First-principles data

Ag3Bi3TiSe8 (space group R-3m)
functional: r2SCAN and r2SCAN+rVV10
electronic permittivity: 21.4
refractive index: 4.63
birefringence: 1.347
reflectance below the gap: 0.416
electronic polarisability: 78.5 Å³ per formula unit
highest polar longitudinal frequency: 213 cm-1

Ca7Mg2N6 (space group C2/m)
functional: HSE06
electronic permittivity: 5.29
refractive index: 2.30
birefringence: 0.144
reflectance below the gap: 0.155
electronic polarisability: 34.2 Å³ per formula unit

baghdadite (Ca3ZrSi2O9)
functional: revPBE+D3
electronic permittivity: 3.29

Ba6Sr4Mg2Ga2OsTa2W3O30 (space group P3m1)
functional: r2SCAN+U
electronic permittivity: 4.58
lowest optical vibration: -82 cm⁻¹
highest vibration at Γ, with the longitudinal shift: 862 cm⁻¹
largest principal refractive index: 2.18
largest principal Born charge of W: 7.68 e

Sr2FeNbO6 (strontium iron niobate) (space group P2_1/c)
functional: r2SCAN+U and HSE06
electronic permittivity: 4.76
ionic permittivity: 41.6
refractive index: 2.18
birefringence: 0.009
reflectance below the gap: 0.138
electronic polarisability: 16.6 Å³ per formula unit

Lu15YO24 (space group C2)
functional: r²SCAN
electronic permittivity: 3.87
ionic permittivity: 8.78
refractive index: 1.97
birefringence: 0.001
reflectance below the gap: 0.106
electronic polarisability: 65.1 Å³ per formula unit

MnFe3Te4 (space group Cm)
functional: HSE06
electronic permittivity: 8.15
refractive index: 2.85
birefringence: 0.145
reflectance below the gap: 0.231
electronic polarisability: 36.4 Å³ per formula unit

ZnPd3O6 (space group Cmmm)
functional: HSE06
electronic permittivity: 9.47
refractive index: 3.08
birefringence: 0.353
reflectance below the gap: 0.260
electronic polarisability: 19.3 Å³ per formula unit

cubic SrTiO3 (space group Pm-3m)
functional: r2SCAN+D3
electronic permittivity: 5.62
measured: electronic permittivity = 5.8 (powder, infrared reflectivity fit)

ZnBeSe2 (space group P-4m2)
functional: HSE06
electronic permittivity: 5.81
refractive index: 2.41
birefringence: 0.018
reflectance below the gap: 0.171
electronic polarisability: 11.7 Å³ per formula unit

type-II clathrate Si (space group Fd-3m)
functional: HSE06
electronic permittivity: 8.80
refractive index: 2.97
birefringence: 0.000
reflectance below the gap: 0.246
electronic polarisability: 4.01 Å³ per formula unit
measured: Si (cubic, Fd-3m): electronic permittivity = 11.7; Si (diamond, Fd-3m): refractive index = 3.4 (300 K)

LiGdO2 (space group Pnma)
functional: r2SCAN and HSE06
electronic permittivity: 3.52
ionic permittivity: 12.4
refractive index: 1.87
birefringence: 0.112
reflectance below the gap: 0.093
electronic polarisability: 5.63 Å³ per formula unit

fergusonite lanthanum niobate
functional: r²SCAN
electronic permittivity: 4.41
ionic permittivity: 19.3
refractive index: 2.10
birefringence: 0.093
reflectance below the gap: 0.126
electronic polarisability: 10.7 Å³ per formula unit
measured: refractive index = 2.187 (fergusonite, single crystal, greatest principal value)

In2Se5 (space group Cc)
functional: r2SCAN and r2SCAN+rVV10
electronic permittivity: 7.71
ionic permittivity: 5.09
refractive index: 2.78
birefringence: 0.143
reflectance below the gap: 0.221
electronic polarisability: 32.0 Å³ per formula unit

SrGa2As2O (space group R3m)
functional: r2SCANh
electronic permittivity: 7.74
lowest optical vibration at Γ: 44 cm⁻¹
highest vibration at Γ, with the longitudinal shift: 671 cm⁻¹

Gd4TiO4Se4 (space group C2/m)
functional: r2SCAN and PBEsol
remark: has imaginary modes
electronic permittivity: 9.98
refractive index: 3.16
birefringence: 1.174
reflectance below the gap: 0.270
electronic polarisability: 45.8 Å³ per formula unit
highest polar longitudinal frequency: 616 cm-1

Pb3(AsO4)2 (trilead diarsenate) (space group P2_1/c)
functional: HSE06
electronic permittivity: 4.14
refractive index: 2.03
birefringence: 0.071
reflectance below the gap: 0.116
electronic polarisability: 24.4 Å³ per formula unit
measured: refractive index = 2.14 (at 589 nm)

Mg2InNbO6 (space group R3)
functional: HSE06
electronic permittivity: 3.97
refractive index: 1.99
birefringence: 0.032
reflectance below the gap: 0.110
electronic polarisability: 13.3 Å³ per formula unit

Lu2Ti4O11 (space group C2/c)
functional: HSE06
electronic permittivity: 4.59
refractive index: 2.14
birefringence: 0.178
reflectance below the gap: 0.132
electronic polarisability: 25.6 Å³ per formula unit

ZnVO(SeO3)2 (space group P2_1/c)
functional: HSE06
electronic permittivity: 3.37
refractive index: 1.84
birefringence: 0.163
reflectance below the gap: 0.087
electronic polarisability: 16.4 Å³ per formula unit

SrZnB2O5 (space group C2)
functional: HSE06
electronic permittivity: 2.78
refractive index: 1.67
birefringence: 0.110
reflectance below the gap: 0.062
electronic polarisability: 9.45 Å³ per formula unit

MgMn2Se3 (space group Immm)
functional: r2SCAN and PBEsol+U
electronic permittivity: 8.32
ionic permittivity: 14.7
refractive index: 2.89
birefringence: 0.022
reflectance below the gap: 0.235
electronic polarisability: 20.5 Å³ per formula unit

Ba2AuP (space group R3m)
functional: HSE06
electronic permittivity: 8.25
refractive index: 2.87
birefringence: 0.261
reflectance below the gap: 0.234
electronic polarisability: 24.2 Å³ per formula unit

rhombohedral chromium trichloride (space group R-3)
functional: r2SCAN+U+rVV10 and HSE06
electronic permittivity: 3.72
ionic permittivity: 1.28
refractive index: 1.93
birefringence: 0.232
reflectance below the gap: 0.101
electronic polarisability: 10.1 Å³ per formula unit
measured: CrCl3 (phase not stated): refractive index = 1.64 (at 589 nm)